Calculated properties

| formula | space group | system | functional | result | observed |
|---|---|---|---|---|---|
| KFe2Mo2O10H3 | C2/m | - | r2SCAN+U | density 3.76 g/cm³; energy above competing phases 14 meV/atom | - |
| K₂Pb₂TeSe₂ | C2/c | - | PBEsol | density 5.04 g/cm³ | - |
| V6IrGa | Pm-3 | - | r2SCAN | density 8.79 g/cm³; cohesive energy 5.16 eV/atom; states at Fermi level 0.93 per eV per atom | - |
| Au₂As₂O₇ | Imm2 | - | r2SCAN | density 5.99 g/cm³; energy above competing phases 148 meV/atom; cohesive energy 3.65 eV/atom | - |
| orthorhombic CsPbBr₃ | - | - | r2SCAN+rVV10 | density 4.92 g/cm³; energy above competing phases 14 meV/atom; cohesive energy 3.14 eV/atom | density = 4.87 g/cm³ (orthorhombic, 300 K) |
| Ba₆Zn₅Al₂Si₇ | P3m1 | - | r2SCAN | density 4.41 g/cm³; energy above competing phases 73 meV/atom; cohesive energy 3.34 eV/atom; states at Fermi level 0.48 per eV per atom | - |
| NaHfI₅ | C2/m | - | r2SCAN | density 4.68 g/cm³; energy above competing phases 10 meV/atom; cohesive energy 3.13 eV/atom | - |
| florenskyite (TiFeP) | - | - | r2SCAN | density 6.12 g/cm³; cohesive energy 5.22 eV/atom | - |
| LiPd₄Zn₃ | P4/mmm | no spin | r2SCAN | density 9.55 g/cm³; cohesive energy 3.37 eV/atom; states at Fermi level 0.288 per eV per atom | - |
| NdMg₅Pt₃ | Amm2 | - | PBEsol | density 8.02 g/cm³; states at Fermi level 0.44 per eV per atom | - |
| InSeF | P3m1 | - | r2SCAN+rVV10 | density 5.78 g/cm³; cohesive energy 3.48 eV/atom | - |
| MnTiBr₅ | C2/m | - | r2SCAN+U+rVV10 | density 4.22 g/cm³; energy above competing phases 38 meV/atom | - |
| HgZrF6 | R-3 | - | r2SCAN | density 5.13 g/cm³; cohesive energy 4.51 eV/atom | - |
| Ac₃SbSe₃ | C2 | - | r2SCAN+rVV10 | density 7.97 g/cm³; energy above competing phases -3 meV/atom; cohesive energy 5.34 eV/atom | - |
| CsVMoO6 | Ima2 | - | r2SCAN | density 4.69 g/cm³; energy above competing phases 8 meV/atom; cohesive energy 5.47 eV/atom | - |
| Pu | I4/mmm | - | PBE | density 17.43 g/cm³; cohesive energy 3.24 eV/atom; states at Fermi level 3.60 per eV per atom | density = 16 g/cm³ (δ'); Pu (P21/m): cohesive energy = 83 kcal/mol (enthalpy of sublimation) |
| IrZnGa | Fdd2 | - | PBEsol | density 13.14 g/cm³; states at Fermi level 0.10 per eV per atom | - |
| LiZr2N3 | Immm | - | r2SCAN | density 5.47 g/cm³; energy above competing phases -75 meV/atom; cohesive energy 6.26 eV/atom | - |
| V₂Mo₅S₁₃ | R3 | - | LDA | density 5.05 g/cm³; states at Fermi level 0.07 per eV per atom | - |
| CeRuN₂H | P4/mmm | - | r2SCAN | density 8.23 g/cm³; energy above competing phases 191 meV/atom; cohesive energy 5.12 eV/atom; states at Fermi level 0.63 per eV per atom | - |
| Li₂AuGe | F-43m | - | PBEsol | density 8.115 g/cm³; mean distance to the nearest neighbour 2.661 Å; lattice constant a 6.145 Å; mean distance from the Ge site to its 8 nearest neighbours 2.661 Å | a = 6.17 Å (diffraction) |
| Li2Ca2(CO3)3 | Cm | - | PBE | density 2.39 g/cm³; energy above competing phases 35 meV/atom; cohesive energy 5.77 eV/atom | - |
| Fe₃CoB₄ | Pm | - | PBE | density 7.06 g/cm³; energy above competing phases 17 meV/atom; cohesive energy 5.97 eV/atom; states at Fermi level 0.57 per eV per atom | - |
| Li2BaPd2 | I4/mmm | - | r2SCAN | density 5.64 g/cm³; cohesive energy 3.09 eV/atom; states at Fermi level 0.166 per eV per atom | - |
| RbBeVS₄ | I-4 | - | r2SCAN | density 2.62 g/cm³; energy above competing phases 23 meV/atom; cohesive energy 4.17 eV/atom | - |
| NaGa2Al2 | P4/nmm | - | r2SCAN | density 3.63 g/cm³; energy above competing phases 45 meV/atom; cohesive energy 2.92 eV/atom; states at Fermi level 0.16 per eV per atom | - |
| LiPb₂Br₅ | I4/mcm | - | r2SCAN+rVV10 | density 5.22 g/cm³; energy above competing phases 77 meV/atom; cohesive energy 3.05 eV/atom | - |
| α-PbF₂ | - | - | r2SCAN+rVV10 | density 8.72 g/cm³; energy above competing phases -203 meV/atom; cohesive energy 4.22 eV/atom | density = 8.24 g/cm³ (α, orthorhombic), cohesive energy = 244.2 kcal/mol (PbCl2 type) |
| CoNi2Be2Si2 | R-3m | - | r2SCAN | density 5.73 g/cm³; energy above competing phases 12 meV/atom; cohesive energy 4.88 eV/atom; states at Fermi level 0.18 per eV per atom | - |
| LiMgIrAl | F-43m | - | r2SCAN | density 7.28 g/cm³; cohesive energy 3.95 eV/atom; states at Fermi level 0.38 per eV per atom | - |
| damaraite (Pb₃O₂(OH)Cl) | - | - | r2SCAN+rVV10 | density 7.82 g/cm³; energy above competing phases -13 meV/atom; cohesive energy 4.00 eV/atom | - |
| KAuBr₃ | C2/m | - | r2SCAN+rVV10 | density 5.04 g/cm³; energy above competing phases 10 meV/atom; cohesive energy 2.76 eV/atom | - |